Crystal, Symmetry, Case, Theory, Mean atomic volume [A^3/atom], measured
InYSn2, "P4/mmm, No. 123", -, DFT (r2SCAN), 25, -
Zr4GeSn3, "P-43m, No. 215", -, TM, 33, -
K2NaTiOF5, "I4mm, No. 107", -, SevenNet-l3i5 (machine-learned potential), 15, -
ZrTiVN3, "P3m1, No. 156", -1.5% biaxial strain in the (11-20) plane, DFT (LDA), 10, -
K2NiF4-type Ba2SnO4, -, -, DFT (r2SCAN), 16, volume 16.17 Å³/atom (diffraction)
GaBr2, Pnna, -, r²SCAN+rVV10, 31, -
N, P63/mmc, +2% biaxial strain in the (0001) plane, PET-OMat-S+D3(BJ) (machine-learned potential), 22, -
YIr2GeP, "I4mm, No. 107", -, DFT (r2SCAN), 17, -
Ta5Si3N, "P63/mcm, No. 193", -, DFT-PBEsol, 14, -
RbKSnCl4, "I4mm, No. 107", -, r²SCAN+rVV10, 34, -
Ta2NiIrPt2Zn2, C222, +1.6% biaxial strain in the (001) plane, CHGNet 0.3.0 (machine-learned potential), 15, -
Pb2Be2S3Se, "R3m, No. 160", -, DFT-PBEsol, 23, -
NbCr3Al2C2, "P3m1, No. 156", -, AM05, 12, -
Rh4PtZn2Ga, "P4/mmm, No. 123", -, DFT (r2SCAN), 14, -
Cs2NbTeS2, "C2/m, No. 12", -, r²SCAN+rVV10, 38, -
Ag2CdSnSe4, I-42m, -, DFT-PBEsol, 27, -
HfTiMnRh, "P4mm, No. 99", -, DFT-PBEsol, 15, -
Ba6N3HCl2, "P-3m1, No. 164", -, r²SCAN+rVV10, 26, -
Hg3ZnSe2Te2, "Amm2, No. 38", -, DFT (r2SCAN), 31, -
CoRu3Pd4Si4, "I-42m, No. 121", -, r²SCAN+rVV10, 14, -
LaAgP2Se6, "P-31c, No. 163", -, r²SCAN+rVV10, 27, -
ScAgS2, "P3m1, No. 156", -, PET-MAD-S 1.6 (machine-learned potential), 21, -
NbZr3SnO10, "R3m, No. 160", -, DFT-PBEsol, 11, -
GaAl, "C2/m, No. 12", -, DFT (r2SCAN), 17, -